Simulation summary

r²SCAN predicts that La5Ge2C2 (space group Pbam, no. 55) has a constant-volume heat capacity (Cv, 50 K) of 90.9 J/(mol K), a constant-volume heat capacity (Cv, 100 K) of 152.1 J/(mol K), a constant-volume heat capacity (Cv, 200 K) of 189.9 J/(mol K), a constant-volume heat capacity (Cv, 298 K) of 203.4 J/(mol K), a constant-volume heat capacity (Cv, 600 K) of 216.9 J/(mol K) and a constant-volume heat capacity (Cv, 1000 K) of 221.4 J/(mol K). r²SCAN gives Sb3O4F (space group P21/c, no. 14) a constant-volume heat capacity (Cv, 50 K) of 44.8 J/(mol K), a constant-volume heat capacity (Cv, 100 K) of 87.2 J/(mol K), a constant-volume heat capacity (Cv, 200 K) of 136.8 J/(mol K), a constant-volume heat capacity (Cv, 298 K) of 162.4 J/(mol K), a constant-volume heat capacity (Cv, 600 K) of 188.0 J/(mol K) and a constant-volume heat capacity (Cv, 1000 K) of 195.2 J/(mol K). r2SCAN+U predicts that jarosite (KFe3S2O14H6) has a constant-volume heat capacity (Cv, 50 K) of 57 J/(mol K), a constant-volume heat capacity (Cv, 100 K) of 156 J/(mol K), a constant-volume heat capacity (Cv, 200 K) of 299 J/(mol K), a constant-volume heat capacity (Cv, 298 K) of 390 J/(mol K), a constant-volume heat capacity (Cv, 600 K) of 517 J/(mol K) and a constant-volume heat capacity (Cv, 1000 K) of 575 J/(mol K). r2SCAN+rVV10 predicts that In2CuAgTe2Se2 (space group C2, no. 5) has a constant-volume heat capacity (Cv, 50 K) of 92.8 J/(mol K), a constant-volume heat capacity (Cv, 100 K) of 152.8 J/(mol K), a constant-volume heat capacity (Cv, 200 K) of 185.6 J/(mol K), a constant-volume heat capacity (Cv, 298 K) of 192.8 J/(mol K), a constant-volume heat capacity (Cv, 600 K) of 197.6 J/(mol K) and a constant-volume heat capacity (Cv, 1000 K) of 199.2 J/(mol K). r2SCAN+rVV10 gives NpHg2O4 (space group P-1, no. 2) a constant-volume heat capacity (Cv, 50 K) of 52.5 J/(mol K), a constant-volume heat capacity (Cv, 100 K) of 86.8 J/(mol K), a constant-volume heat capacity (Cv, 200 K) of 128.8 J/(mol K), a constant-volume heat capacity (Cv, 298 K) of 148.4 J/(mol K), a constant-volume heat capacity (Cv, 600 K) of 166.6 J/(mol K) and a constant-volume heat capacity (Cv, 1000 K) of 171.5 J/(mol K). r²SCAN predicts that Tl3PO4 (space group P63, no. 173) has a constant-volume heat capacity (Cv, 50 K) of 75.2 J/(mol K), a constant-volume heat capacity (Cv, 100 K) of 106.4 J/(mol K), a constant-volume heat capacity (Cv, 200 K) of 136.8 J/(mol K), a constant-volume heat capacity (Cv, 298 K) of 155.2 J/(mol K), a constant-volume heat capacity (Cv, 600 K) of 182.4 J/(mol K) and a constant-volume heat capacity (Cv, 1000 K) of 192.8 J/(mol K). Measurements on Tl3PO4 (P63) find a heat capacity of 163.76 J/(mol K) (298 K). r²SCAN predicts that Ba3Sb2O6 (space group P-1, no. 2) has a constant-volume heat capacity (Cv, 50 K) of 86 J/(mol K), a constant-volume heat capacity (Cv, 100 K) of 150 J/(mol K), a constant-volume heat capacity (Cv, 200 K) of 208 J/(mol K), a constant-volume heat capacity (Cv, 298 K) of 235 J/(mol K), a constant-volume heat capacity (Cv, 600 K) of 262 J/(mol K) and a constant-volume heat capacity (Cv, 1000 K) of 270 J/(mol K). r²SCAN predicts that Cu2O (space group I41/amd, no. 141) has a constant-volume heat capacity (Cv, 50 K) of 24.6 J/(mol K), a constant-volume heat capacity (Cv, 100 K) of 42.3 J/(mol K), a constant-volume heat capacity (Cv, 200 K) of 56.7 J/(mol K), a constant-volume heat capacity (Cv, 298 K) of 64.2 J/(mol K), a constant-volume heat capacity (Cv, 600 K) of 71.4 J/(mol K) and a constant-volume heat capacity (Cv, 1000 K) of 73.5 J/(mol K). When Cu2O (Pn-3m) is measured, the heat capacity is 63.6 J/(mol K) (298 K). r2SCAN+rVV10 gives BaP3 (space group P21/c, no. 14) a constant-volume heat capacity (Cv, 50 K) of 28.8 J/(mol K), a constant-volume heat capacity (Cv, 100 K) of 54.0 J/(mol K), a constant-volume heat capacity (Cv, 200 K) of 78.4 J/(mol K), a constant-volume heat capacity (Cv, 298 K) of 88.4 J/(mol K), a constant-volume heat capacity (Cv, 600 K) of 96.4 J/(mol K) and a constant-volume heat capacity (Cv, 1000 K) of 98.4 J/(mol K). r2SCAN+U predicts that RhFeF6 (space group R-3, no. 148) has a constant-volume heat capacity (Cv, 50 K) of 23.2 J/(mol K), a constant-volume heat capacity (Cv, 100 K) of 70.4 J/(mol K), a constant-volume heat capacity (Cv, 200 K) of 132.8 J/(mol K), a constant-volume heat capacity (Cv, 298 K) of 161.6 J/(mol K), a constant-volume heat capacity (Cv, 600 K) of 188.8 J/(mol K) and a constant-volume heat capacity (Cv, 1000 K) of 195.2 J/(mol K). r2SCAN+rVV10 gives VO3 (space group C2/m) a constant-volume heat capacity (Cv, 50 K) of 16.4 J/(mol K), a constant-volume heat capacity (Cv, 100 K) of 34.4 J/(mol K), a constant-volume heat capacity (Cv, 200 K) of 58.8 J/(mol K), a constant-volume heat capacity (Cv, 298 K) of 72.0 J/(mol K), a constant-volume heat capacity (Cv, 600 K) of 89.2 J/(mol K) and a constant-volume heat capacity (Cv, 1000 K) of 95.2 J/(mol K). r²SCAN gives epsilon-Bi2O3 (space group Pccn) a constant-volume heat capacity (Cv, 50 K) of 33.0 J/(mol K), a constant-volume heat capacity (Cv, 100 K) of 58.5 J/(mol K), a constant-volume heat capacity (Cv, 200 K) of 88.5 J/(mol K), a constant-volume heat capacity (Cv, 298 K) of 104.0 J/(mol K), a constant-volume heat capacity (Cv, 600 K) of 118.5 J/(mol K) and a constant-volume heat capacity (Cv, 1000 K) of 122.5 J/(mol K). In experiments on Bi2O3 (P21/c), the heat capacity is 114 J/(mol K) (298.15 K, evaluated compilation). r²SCAN gives TaSc6O12 (space group R-3, no. 148) a constant-volume heat capacity (Cv, 50 K) of 44 J/(mol K), a constant-volume heat capacity (Cv, 100 K) of 139 J/(mol K), a constant-volume heat capacity (Cv, 200 K) of 294 J/(mol K), a constant-volume heat capacity (Cv, 298 K) of 370 J/(mol K), a constant-volume heat capacity (Cv, 600 K) of 443 J/(mol K) and a constant-volume heat capacity (Cv, 1000 K) of 462 J/(mol K). r²SCAN gives Mg4CaS5 (space group C2/m, no. 12) a constant-volume heat capacity (Cv, 50 K) of 32 J/(mol K), a constant-volume heat capacity (Cv, 100 K) of 120 J/(mol K), a constant-volume heat capacity (Cv, 200 K) of 201 J/(mol K), a constant-volume heat capacity (Cv, 298 K) of 226 J/(mol K), a constant-volume heat capacity (Cv, 600 K) of 243 J/(mol K) and a constant-volume heat capacity (Cv, 1000 K) of 247 J/(mol K). r2SCAN+rVV10 predicts that TiNF (space group Pmmn, no. 59) has a constant-volume heat capacity (Cv, 50 K) of 6.0 J/(mol K), a constant-volume heat capacity (Cv, 100 K) of 21.0 J/(mol K), a constant-volume heat capacity (Cv, 200 K) of 43.8 J/(mol K), a constant-volume heat capacity (Cv, 298 K) of 56.1 J/(mol K), a constant-volume heat capacity (Cv, 600 K) of 69.0 J/(mol K) and a constant-volume heat capacity (Cv, 1000 K) of 72.6 J/(mol K). r2SCAN+U gives Ni2VO3(PO4) (space group Cm) a constant-volume heat capacity (Cv, 50 K) of 25 J/(mol K), a constant-volume heat capacity (Cv, 100 K) of 78 J/(mol K), a constant-volume heat capacity (Cv, 200 K) of 150 J/(mol K), a constant-volume heat capacity (Cv, 298 K) of 190 J/(mol K), a constant-volume heat capacity (Cv, 600 K) of 243 J/(mol K) and a constant-volume heat capacity (Cv, 1000 K) of 262 J/(mol K).